HSE06 run on Cl1 Mn3 Na2 O14 P4 Rb1 in C2/c finished: theoretical electronic band gap = 5.16 eV
LAK run on CsRbNaAlH6 in F-43m finished: formation energy from the elements = -0.35 eV atom⁻¹
AM05 run on titanite-type CaSi2O5 in C2/c finished: bulk modulus B = 166 GPa [expt.: bulk modulus 178.2 GPa (single crystal, single-crystal X-ray diffraction to 5.9 GPa)]
r2SCAN run on Th3Ni4Si4 in Immm finished: intraband plasma frequency = 3.17 eV, root mean square (RMS) electron velocity on the Fermi surface = 3.29 ×10⁵ m/s, product of electrical resistivity ρ and carrier mean free path λ = 18.0 ×10⁻¹⁶ Ω m², lowest plasma frequency ω_p = 2.94 eV, largest principal plasma frequency = 3.33 eV, ρ × λ (best axis) = 15.9 ×10⁻¹⁶ Ω m²
PBE0 run on sapphire (Al2O3), complex formed by a F-on-O substitution and a F-on-O substitution (F_O–F_O) finished: binding energy for F_O[+] + F_O[+] → (F_O–F_O)[2+] (isolated defects minus complex) = -0.40 eV, binding energy for F_O[-] + F_O[+] → (F_O–F_O)[0] (isolated defects minus complex) = 1.43 eV, binding energy for F_O[-] + F_O[-] → (F_O–F_O)[2-] (isolated defects minus complex) = 1.00 eV
r²SCAN+rVV10 run on Pt(111) on HfO2(001) (baddeleyite structure) (remark: this method failed a lab check: a work of adhesion's change between two substrates) finished: W_sep = 1.40 J m-2, min(W_sep, 2γ_metal) = 1.40 J m-2, equilibrium contact angle = 110 degrees
r²SCAN+rVV10 run on Mg2SBr2 in R-3m finished: mean atoms-in-molecules (AIM) basin volume for Mg = 5.7 Å³, mean atoms-in-molecules (AIM) basin volume for S = 30.4 Å³, mean atoms-in-molecules (AIM) basin volume for Br = 35.6 Å³
r2SCAN run on Ag3 F7 Ir1 in Cm finished: θ_CW = -0.12 K
r²SCAN+rVV10 shifted to the HSE06 gap run on ErW(CN)8·4H2O in P4/nmm finished: ordinary refractive index at 589 nm = 0.98, index of refraction along c at a wavelength of 589 nm = 1.67
r²SCAN+rVV10 run on S2 Si1 in C2 finished: energy separation between the two highest valence bands = 0.25 eV
r²SCAN+rVV10 shifted to the HSE06 gap run on (S8)3(AsI3) in R3m finished: ordinary refractive index at 589 nm = 2.62, index of refraction along c at a wavelength of 589 nm = 2.08 [expt.: refractive index 2.3036 (at 589 nm, in the basal plane), refractive index 1.8636 (at 589 nm, along c)]
r2SCAN run on Co1 Cu1 Hf6 in I4/mmm finished: DOS at the Fermi level = 0.64 per eV per atom